| Formula | Space group | Case | expt. | Theory | Average volume per atom [A^3/atom] |
|---|---|---|---|---|---|
| Ba3AsCl3 | Pm-3m | - | - | r2SCAN+rVV10 | 37.8 |
| CmPoCl | Pnma | - | - | r2SCAN+rVV10 | 27.5 |
| Sc2RuAl3 | P6_3/mmc | - | - | r2SCAN meta-GGA | 17.1 |
| YAgTe2 | P-42_1m | - | - | r2SCAN+rVV10 | 29.3 |
| AgCu7 | P-6m2 | under an applied pressure of 3 GPa | - | EAM (force field) | 13.5 |
| BaZn2Ge2 | I4/mmm | - | - | r2SCAN meta-GGA | 21.8 |
| tantalum (Ta) | Im-3m | - | volume = 18.06 Å³/atom (diffraction) | LDA+SOC | 17.2 |
| G-phase Sc6Co16Si7 | - | - | - | r2SCAN meta-GGA | 12.7 |
| ZnIn2SnSb4 | I-4 | - | - | r2SCAN+rVV10 | 32.8 |
| SrRuTeO6 | P-31m | - | - | r2SCAN meta-GGA | 14.5 |
| BaCu(CO3)2 | P-1 | - | - | r2SCAN meta-GGA | 13.2 |
| CsGe3As3 | Pnma | - | - | r2SCAN+rVV10 | 27.2 |